Simulation summary

TlAsS2 (P-1, #2), 2D slab, 2 layers thick | rev-vdW-DF2 | cleavage energy 0.42 J/m²
CdZnS2 (Amm2) | r2SCAN meta-GGA | calculated band gap 0.42 eV
AgCoF3 (R-3c), (11-20) surface, ending in 2 F over F, from the bulk band edges | HSE06 hybrid DFT | surface ionization energy 7.03 eV
Rb4SrU3S12 (rubidium strontium uranium sulfide) (Im-3m, #229) | r2SCAN+rVV10 shifted to the HSE06 gap | refractive index at long wavelengths 2.85 | electronic permittivity 8.12 | refractive index at 589 nm 2.16 | onset of direct absorption at 1 per μm 1.36 eV | calculated onset above band gap 0.03 eV | onset of direct absorption at 10 per μm 1.43 eV
indium monosulfide (Pnnm, #58) | DFT-LDA (remark: doubtful: it relaxed to a cell whose proportions differ from the given one's by over 8%) | calculated smallest direct gap 1.407 eV [measured: smallest direct gap 2.58 eV (orthorhombic, single crystal, 10 K, optical absorption)]
W3MoSe6S2 (P3m1) | r2SCAN+rVV10 and r2SCAN | hole Frohlich coupling 0.020 | hole polaron binding 0.68 meV | hole polaron mass 0.86 m_e
Bi6WO12 (bismuth tungsten oxide) (R-3, #148) | r2SCAN meta-GGA | volume 15.5 Å³ per atom
Ba2Ni5Ge4 (barium nickel germanide) (C2/m, #12) | r2SCAN meta-GGA | elastic constant (C46) -12.7 GPa
Al4BN5 (R3m, #160) | SevenNet-0 (machine-learned potential) | lowest optical phonon at the zone centre (negative if imaginary) 113.8 cm⁻¹
baddeleyite-type hafnium oxide, nearest-neighbor O_i–S_O pair | PBE0 (remark: S_O–O_i(+2) has rearranged away from the named sites; S_O–O_i(0) has rearranged away from the named sites) | transition level above valence band (+2/0) 3.30 eV
intermetallic VWRuPt (Pmmm, #47) | r2SCAN meta-GGA | bulk modulus 298 GPa
BaCa4Cu2N4 (P4/ncc) | r2SCAN meta-GGA | mean electron mass 0.82 electron masses